When ScIr3B3 in P6_3/m is calculated with r2SCAN, the reflectivity (450 nm) is 53 %, the reflectivity (550 nm) is 48 %, the reflectivity (633 nm) is 46 % and the reflectivity (650 nm) is 47 %.

When tin dioxide in Ama2 is calculated with HSE06+BSE, the lowest direct exciton binding energy is 1.081 eV, the first bright exciton energy E_X is 2.938 eV, the threshold energy for strong absorption (10 per micrometer) is 2.837 eV, the R(589 nm) is 10.02 % and the refractive index at a wavelength of 589 nm is 1.926. When SnO2 (P42/mnm) is measured, the exciton binding is 0.03 eV (from the exciton spectra) and the refractive index is 1.997 (at 589 nm).

We ran Boltzmann equation in r²SCAN+rVV10 on chalcopyrite lithium gallium selenide and found that its wave-like tunneling fraction of the lattice thermal conductivity at room temperature from the Boltzmann transport equation with r2SCAN is 1.24 %, its anisotropy factor κ_lat(max)/κ_lat(min) at room temperature from the BTE with the r2SCAN meta-GGA is 1.47, its minimum over directions of the lattice thermal conductivity κ_l at room temperature from r2SCAN Boltzmann transport is 8.93 W/m-K, its mean fractional phonon linewidth at room temperature from r²SCAN Boltzmann transport calculations is 0.89 % and its orientation-averaged phonon thermal conductivity at room temperature from r²SCAN Boltzmann transport calculations is 10.34 W/m-K.

We ran r2SCAN on K3Cd2SbO6 in C2/m and found that its density of states effective mass for electrons is 0.35 m₀, its 300 K effective density of conduction-band states N_C is 5.2e+18 cm⁻³, its CB1–CB2 separation is 3.43 eV, its hole mass is 4.2 m₀, its valence band DOS mass is 8.8 m₀ and its hole effective density of states (Nv) at room temperature is 6.6e+20 cm⁻³.

We ran r2SCAN on ordered Hf0.5Ti0.5Al2 in F-43m and found that its shortest Al–Al distance is 2.59 angstrom, its NN Hf–Al separation is 3.04 angstrom and its NN Ti–Al separation is 3.04 angstrom.

When YAgSe2 in P2_12_12_1 is calculated with r2SCAN, the frequency of the highest polar LO mode is 229 cm-1.

When NaCuSe2 in Pnnm is calculated with r²SCAN shifted to the HSE06 gap, the refractive index at 589 nm for light polarized along a is 3.54, the refractive index for 589 nm light polarised parallel to the b-axis is 3.37 and the refractive index along the c axis at 589 nm is 3.05.

When LaRhAu in P21/c is calculated with r2SCAN, the absorption cross section per unit volume of a small sphere in water from 400 to 700 nm is 14 μm²/μm³ and the absorption cross section per unit volume of a small sphere in water from 700 to 1350 nm is 4.6 μm²/μm³.

We ran r2SCAN on electron self-trapping in Li4SrP2 in R-3m (remark: no self-trapped carrier was found) and found that its self-trapping energy E_ST is 0.00 eV.

We ran r²SCAN shifted to the HSE06 gap on thallium hexafluoroantimonate in R-3m and found that its static index of refraction (electronic only) is 1.57, its high-frequency relative permittivity is 2.48, its refractive index at a wavelength of 589 nm is 1.59, its long-wavelength birefringence is 0.015, its refractive-index anisotropy at 589 nm is 0.016 and its Abbe number V_d is 43.

We ran r²SCAN+U on ZnFeO2 in P-4m2 and found that its computed electronic band gap is 0.2 eV.

We ran r2SCAN on VW in Cmmm and found that its atomic volume is 15 Å³ per atom.

We ran r²SCAN+rVV10 on BiZnCl5 in C2/c and found that its NN Zn–Cl separation is 2.26 angstrom and its NN Bi–Cl separation is 2.70 angstrom.

We ran r2SCAN on Ir-193 Mossbauer data on Na3Cu2IrO6 in C2/m and found that its δ(Ir) relative to metallic Ir is -0.14 mm/s.

We ran r2SCAN on La4Ni3Ge in Pmm2 and found that its La 5d projected DOS at the Fermi level (states/eV per La atom) is 0.85, its La 4f projected DOS at the Fermi level (states/eV per La atom) is 0.070, its Ni 3d projected DOS at the Fermi level (states/eV per Ni atom) is 0.47, its Ge 4s projected DOS at the Fermi level (states/eV per Ge atom) is 0.008 and its Ge 4p projected DOS at the Fermi level (states/eV per Ge atom) is 0.21.

We ran r²SCAN + SOC on BiCuS2 in Pnma (remark: The undoped crystal's own electrons and holes change the coefficient by 10 μV/K or more up to 10¹⁹ per cm³ at 600 K and up to 10²⁰ at 900 K, and the second set's often at heavier doping and lower temperature too. Those values, of which some even have their sign reversed, hang on the gap, and on giving electrons and holes the same relaxation time. r2SCAN usually makes a gap too narrow) and found that its 300 K conductivity-to-relaxation-time ratio (undoped) is 7.3e-05 ×10¹⁸ per Ω m s, its 600 K conductivity-to-relaxation-time ratio (undoped) is 0.049 ×10¹⁸ per Ω m s and its 900 K conductivity-to-relaxation-time ratio (undoped) is 0.56 ×10¹⁸ per Ω m s.

When Na3NiMn3S8 in R-3m is calculated with r2SCAN, the local magnetic moment on Ni is -0.78 μ_B.

When ordered Ag2S0.5Se0.5 in P4mm is calculated with MACE-MPA-0 (machine-learned potential), the minimum optical phonon frequency ω_min at the Γ point (imaginary modes negative) is 23.82 cm-1.

We ran r2SCAN on BaZrTe3 in Cmmm and found that its D_calc is 5.578 g/cc, its mean nearest-neighbor separation is 2.996 angstrom, its lattice constant a is 7.829 angstrom, its cell length b is 16.50 angstrom, its unit-cell parameter c is 5.635 angstrom and its mean bond length between the Te site and its 2 nearest neighbours is 2.873 angstrom.

We ran r2SCAN on the CaAl12 (211) surface in I4/mmm and found that its surface energy σ is 0.9 J m-2.

When Nb12Al3Sb in Pmmm is calculated with r2SCAN, the Drude plasma frequency is 2.95 eV, the root mean square (RMS) electron velocity on the Fermi surface is 2.13 ×10⁵ m/s, the product of resistivity and mean free path is 13.3 ×10⁻¹⁶ Ω m², the lowest plasma frequency ω_p is 2.78 eV, the maximum plasma frequency is 3.13 eV and the figure of merit ρλ along the optimal transport axis is 11.7 ×10⁻¹⁶ Ω m².

When B vacancy in Ba3Al(BO3)3 in R-3 is calculated with r²SCAN with HSE06 band edges, the ZPL energy for hole capture by the -2 charge state is 3.42 eV, the relaxation energy for hole capture in charge state -2 is 2.57 eV, the average vibrational quantum for hole capture by a center of charge -2 is 17 meV, the lower limit on the Huang–Rhys factor for hole capture by a center of charge -2 is 153.7 and the classical activation energy for non-radiative capture of a hole by the defect with charge -2 is 0.07 eV.

We ran r2SCAN on the LiB6C (010) surface in Amm2 (outermost layer Li, subsurface 2 B, from the bulk band edges) and found that its surface electron affinity (EA) is 3.6 eV.

We ran r2SCAN on A-site-ordered perovskite strontium copper titanate and found that its density of states effective mass for electrons is 6.6 m₀, its 300 K effective density of conduction-band states N_C is 4.3e+20 cm⁻³, its spacing of the two lowest conduction bands in the spin channel of the CBM is 0.03 eV, its hole mass is 2.9 m₀, its valence band DOS mass is 7.4 m₀ and its hole effective density of states (Nv) at room temperature is 5.1e+20 cm⁻³.